Task: estimate the Boltzmann equation in PET-MAD, on a structure that the potential relaxed and DFT didn't result for orthorhombic zirconium oxide (space group Pnma, no. 62) (temperature: 600).
Answer: mean lattice thermal conductivity at 600 K by the Boltzmann equation in a learned potential 5.67 W/(m K), lattice thermal conductivity in its best direction at 600 K by the Boltzmann equation in a learned potential 6.96 W/(m K), lattice thermal conductivity in its worst direction at 600 K by the Boltzmann equation in a learned potential 3.86 W/(m K), ratio of the best direction's lattice thermal conductivity to the worst's at 600 K by the Boltzmann equation in a learned potential 1.80, mean lattice thermal conductivity with one isotope of each element at 600 K by the Boltzmann equation in a learned potential 5.69 W/(m K) and mean width of the phonons, as a share of their frequency, at 600 K by the Boltzmann equation in a learned potential 4.2 %

Q: What does r2SCAN+U give for monoclinic Y2MnCrO6 (space group P2_1/c, no. 14)?
A: The largest atomic moment is 3.33 μB, the magnetisation is 0.00 T and the lead of parallel spins over the best other order is -8 meV per magnetic atom.

Q: What does GGA-PBE give for hexagonal YInO2 (space group P6_3/mmc, no. 194)?
A: The density is 5.80 g/cm³, the energy above competing phases is 249 meV/atom and the cohesive energy is 5.50 eV/atom.

Task: estimate the vdW-DF-cx result for TlSbO2 (space group C2/c).
Answer: net moment 0.0 μB per atom

Task: estimate the HSE result for monoclinic TlFeSe2 (space group C2/m, no. 12).
Answer: calculated band gap 1.7 eV
In the lab, TlFeSe2 (C2/m) shows a band gap of 0.68 eV (electrical conductivity vs temperature).

Q: What does r2SCAN+rVV10 give for tetragonal Cs2ZnSnO4 (space group I-4, no. 82)?
A: The energy of formation is -1.7 eV per atom.

Task: estimate the r2SCAN+U result for monoclinic FeCrVO7 (space group C2/m, no. 12) (remark: the magnetic order is undecided).
Answer: net moment 0.0 μB per atom

Task: estimate the HSE result for K2NaNiF6 (space group I4/mmm).
Answer: narrowing of the HSE06 gap on aligning the spins 0.14 eV and HSE06 gap with parallel spins 3.05 eV

Task: estimate the r²SCAN result for hexagonal barium antimonate (space group P6_3/mcm, no. 193).
Answer: density 5.55 g/cm³, energy above competing phases -158 meV/atom and cohesive energy 4.73 eV/atom

Task: estimate the HSE result for orthorhombic CeRhAs (space group Pnma, no. 62).
Answer: calculated band gap 0.5 eV

Task: estimate the r2SCAN+rVV10 result for hexagonal PbReO4Cl (space group P6_3/m, no. 176).
Answer: net moment 0.0 μB per atom

Q: What does HSE give for rhombohedral LuZnGaO4 (space group R3m, no. 160)?
A: The calculated least direct gap is 4.10 eV.

Q: What does r2SCAN+U give for monoclinic MnAsO4·H2O (space group C2/c, no. 15)?
A: The density is 3.66 g/cm³ and the energy above competing phases is -29 meV/atom.

Task: estimate the PBE0 result for trigonal In3Sc2AlN6 (space group P31m, no. 157) (with the lattice vectors of In3AlGa2N6).
Answer: calculated smallest direct gap 3.551 eV

Task: estimate the DD-r2SCANH with spin-orbit coupling result for spinel Y2CdSe4 (space group Fd-3m, no. 227).
Answer: calculated band gap 1.8 eV

Q: What does phonons alone in PBEsol, at 300 K give for tetragonal ThAsTe (space group I4/mmm, no. 139)?
A: The mean free path of electrons at 300 K is 6.2 nm.

Q: What does r2SCAN+U give for tetragonal SrCaMn2O6 (space group I-42m, no. 121)?
A: The density is 5.20 g/cm³ and the energy above competing phases is 44 meV/atom.

Task: estimate the MACE-MPA-0 (machine-learned potential) result for NiAs-type ScTe (space group P63/mmc) (-2.4% uniaxial strain along [0001]).
Answer: volume 26 Å³ per atom

Task: estimate the r²SCAN result for hexagonal LaMn3Ni2 (space group P6/mmm, no. 191).
Answer: volume 17 Å³ per atom
In the lab, LaMn3Ni2 (P6/mmm) shows a volume of 17.10 Å³/atom (diffraction).

Q: What does r²SCAN give for monoclinic TcP2O7 (space group P2_1, no. 4)?
A: The net moment is 0.0 μB per atom.

Task: estimate the r²SCAN result for monoclinic Lu2NbO5(OH) (space group P2_1, no. 4).
Answer: calculated least direct gap 4.30 eV

Q: What does r2SCAN+U+rVV10 give for orthorhombic vanadium dichloride (space group Pnn2, no. 34)?
A: The calculated band gap is 2.8 eV.

Q: What does PBE+D3(BJ) give for rhombohedral cadmium(II) chloride (space group R-3m, no. 166) (external pressure of 1.5 GPa)?
A: The change in volume is -5.995 %.

Task: estimate the r²SCAN result for tetragonal ThPa3As (space group I4/mmm, no. 139).
Answer: calculated band gap 0.0 eV